Compound; Symmetry; Case; Method; Remark; Result; experimental value
Ag1 As1 Br4; C2/c; -; r²SCAN+rVV10; -; "mean Bader effective charge QB of Ag 0.54 e; mean Bader effective charge QB of As 1.04 e; mean Bader effective charge QB of Br -0.39 e"; -
Cu2 Si1 Te3; Cc; copper monovacancy (VCu), site 4a at 0.01 0.25 0.5, in the growth that favours it most; r²SCAN+rVV10 with HSE06 band edges; -; defect formation enthalpy with the Fermi energy at midgap -0.16 eV; -
Nb1 Zn1; P4/mmm; -; r2SCAN meta-GGA; -; "orbital-resolved DOS at EF for Nb 4d (eV⁻¹ per Nb atom) 0.72; orbital-resolved DOS at EF for Zn 3d (eV⁻¹ per Zn atom) 0.013"; -
amorphous Hf94Nb6 oxide; -; -; r²SCAN+rVV10; a learned potential made the glass; "density 9.279 g cm⁻³; elastic modulus 158.837 GPa; average cation coordination 6.556; average bond length d_avg 2.106 Å; energy of formation ΔEf -3.677 eV per atom"; -
Ge1 Ni2 Si1 Ti2; Pmc21; 4 + 4 superlattice; r2SCAN meta-GGA; -; formation enthalpy -0.79 eV per atom; -
ordered Mg0.75Cd0.25O; R-3m; -; HSE06 hybrid DFT; -; theoretical lowest direct bandgap 3.958 eV; -
ZnInAlS4; I-4; -; r²SCAN shifted to the HSE06 gap; -; "refractive index n (λ → ∞) 2.25; high-frequency dielectric constant 5.07; RI at 589 nm 2.35; Δn (long-wavelength limit) 0.004; double refraction for 589 nm light 0.002; νd 17"; -
Ni2 Pd1 Si4; R-3m; -; r2SCAN meta-GGA; -; "plasma frequency 6.06 eV; Fermi velocity vF (rms) 8.85 ×10⁵ m/s; electrical resistivity times electron MFP 12.1 ×10⁻¹⁶ Ω m²; smallest principal plasma frequency 3.05 eV; largest intraband plasma frequency 7.10 eV; ρ × λ (best axis) 8.85 ×10⁻¹⁶ Ω m²"; -
Cs2CaZn2Se2S2; C2/m; -; PET-OMAD-S+D3(BJ) (machine-learned potential); -; K0 34 GPa; -
Au2 Cl8 Cs1 K1; C2; +4.5% shear strain between [010] and [001]; PET-MAD-S 1.6+D3(BJ) (machine-learned potential); -; "E_strain 2.060 meV per atom; stress in shear 0.496 GPa"; -
Pb1 Sn2 Te3; Immm; (010) surface plane, 9.5 Å film; GGA-PBEsol; -; conduction band minimum below the vacuum level 3.86 eV; -
Cu4 Ga2 Mg1 Zn1; P4/mmm; -; r2SCAN meta-GGA; -; "reflectance at 450 nm 65 %; reflectance at 550 nm 61 %; reflectance at 633 nm 57 %; reflectance at 650 nm 55 %"; -
B6 Ba2 O12 Zn1; P-1; -; r2SCAN meta-GGA; -; cell volume per atom 12.4 Å3/atom; volume 12.31 Å³/atom (diffraction)
Cu1 In1 Se3 Zr1; P21/m; -; r2SCAN meta-GGA; -; "C11 45.7 GPa; C12 21.4 GPa; C13 28.0 GPa; C22 92.5 GPa; C23 19.9 GPa; C33 64.8 GPa"; -
ZrCuSiAs-type LaMnAsO; -; -; r²SCAN and HSE06; -; "vibrational frequency with the highest IR intensity 298 cm^-1; IR intensity of the most intense mode 1423 km/mol; ΣI_IR 2821 km/mol; highest polar LO phonon frequency 531 cm^-1"; -
Am4 Fe1 O1 S6; P63mc; -; r2SCAN meta-GGA; -; "plasma frequency 0.61 eV; Fermi velocity vF (rms) 0.57 ×10⁵ m/s; electrical resistivity times electron MFP 80.8 ×10⁻¹⁶ Ω m²; smallest principal plasma frequency 0.58 eV; largest intraband plasma frequency 0.63 eV; ρ × λ (best axis) 77.8 ×10⁻¹⁶ Ω m²"; -